GaAs (space group P42/mnm); HSE06+SOC; intrinsic conductivity per unit relaxation time (σ/τ) at T = 600 K 2.2e-05 ×10¹⁸ per Ω m s; intrinsic conductivity per unit relaxation time (σ/τ) at T = 900 K 0.0025 ×10¹⁸ per Ω m s
Y3Mg3Pt2Ga (space group P-62m); r²SCAN; elastic modulus c11 98.7 GPa; elastic modulus c12 55.3 GPa; elastic modulus c13 81.4 GPa; elastic modulus c33 89.5 GPa; elastic modulus c44 49.0 GPa
pyrope (Mg3Al2Si3O12); r²SCAN+D4; B0 178 GPa; vs experiment: bulk modulus 175 GPa (garnet, 298 K)
V2S3 (space group P21/m); r²SCAN; elastic modulus c46 14.9 GPa
CaSi(BO3)2 (space group R-3), B vacancy; r²SCAN with HSE06 band edges; number of unpaired electrons (q = +3) 2; number of unpaired electrons (q = +2) 1; number of unpaired electrons (q = +1) 0.00; number of unpaired electrons (q = -1) 2; number of unpaired electrons (q = -2) 1; number of unpaired electrons (q = -3) 0.00
C5H4CuN3O (space group Pnma); r²SCAN+rVV10; per-atom electron population of the occupied N(2p) states 3.5; DOS-weighted average of E − E_VBM over occupied N 2p states -5.54 eV; per-atom electron population of the occupied H(1s) states 0.6; DOS-weighted average of E − E_VBM over occupied H 1s states -7.49 eV
A-La2O3, V_La-H_i pair; HSE; metastable (−1/−2) level relative to the valence band maximum 0.89 eV; metastable (−1/−2) level's depth below the conduction band minimum 4.41 eV; metastable (−2/−3) level relative to the valence band maximum 5.07 eV; metastable (−2/−3) level's depth below the conduction band minimum 0.23 eV; metastable (−3/−4) level relative to the valence band maximum 3.16 eV; metastable (−3/−4) level's depth below the conduction band minimum 2.15 eV
Al6Ge5 (space group R-3c), (0001) surface, ending in Ge over 3 Al; r²SCAN; calculated band gap energy at the crystal face 0.00 eV
Ba4B11O20F (space group Cmc21); r²SCAN; ΔE(VB1–VB2) 0.00 eV
BaAu3GaAl (space group Cmcm); r²SCAN; unscreened intraband plasma energy 4.10 eV; minimum unscreened plasma energy over polarizations 3.84 eV; lowest plasmon energy ħω_pl 10.40 eV; LSPR quality factor −ε′/ε″ (λ = 633 nm) 0.42; solar absorptance αs (opaque) 37 %; visible light transmittance of a 10 nm film 30 %
PdTe2 (space group C2/m); r²SCAN+rVV10; B0 72 GPa; vs experiment: PdTe2 (trigonal CdI2 type, P-3m1): bulk modulus 102 GPa (high-pressure X-ray diffraction)
monoclinic ZnWO4, -1% uniaxial strain along [010]; GGA-PBEsol; volume 10.9 Å³ per atom; vs experiment: unstrained ZnWO4 (P2/c): volume 11.07 Å³/atom (293 K, diffraction)